Computed values

compound & symmetry & functional & vibrational entropy at 50 K [J/(mol K)] & vibrational entropy at 100 K [J/(mol K)] & vibrational entropy at 200 K [J/(mol K)] & vibrational entropy at 298 K [J/(mol K)] & vibrational entropy at 600 K [J/(mol K)] & vibrational entropy at 1000 K [J/(mol K)] & experimental value \\
\hline
Ba₃Sb₂P & No. 189 & r2SCAN+rVV10 & 51.6 & 123.0 & 215.4 & 273.0 & 375.6 & 451.8 & - \\
Ag₂Ba₂AsP & No. 187 & r2SCAN+rVV10 & 40.8 & 108.0 & 198.0 & 255.0 & 358.2 & 433.8 & - \\
ScZn12 & I4/mmm & r²SCAN & 58 & 179 & 365 & 486 & 707 & 872 & - \\
cubic V₂ZrO₇ & No. 205 & r²SCAN & 26 & 68 & 151 & 218 & 363 & 483 & - \\
HgAg₂SiS₄ & No. 31 & r²SCAN & 66.4 & 130.4 & 227.2 & 296.0 & 427.2 & 527.2 & - \\
Pd₂Y₂O₅ & No. 84 & r²SCAN & 11.7 & 46.8 & 122.4 & 187.2 & 324.9 & 434.7 & - \\
CeLi₃Sb₂ & No. 164 & r²SCAN & 23.4 & 68.4 & 142.2 & 194.4 & 294.0 & 369.0 & - \\
PtCa₃O₆ & No. 148 & r²SCAN & 11 & 44 & 128 & 200 & 354 & 477 & - \\
Ga₅AgSe₈ & No. 111 & r2SCAN+rVV10 & 76 & 197 & 388 & 515 & 753 & 930 & - \\
LiAsF6 & R-3 & r²SCAN & 15.2 & 47.2 & 112.0 & 168.0 & 288.0 & 384.8 & standard entropy 173.4 J/(mol K) (298.15 K, adiabatic calorimetry) \\
Ca₂Ba₂Sb₂O & No. 139 & r2SCAN+rVV10 & 37.8 & 105.7 & 204.4 & 269.5 & 388.5 & 476.7 & - \\
K3GeSe3 & C2/m & r2SCAN+rVV10 & 49.0 & 123.9 & 227.5 & 293.3 & 413.0 & 501.2 & - \\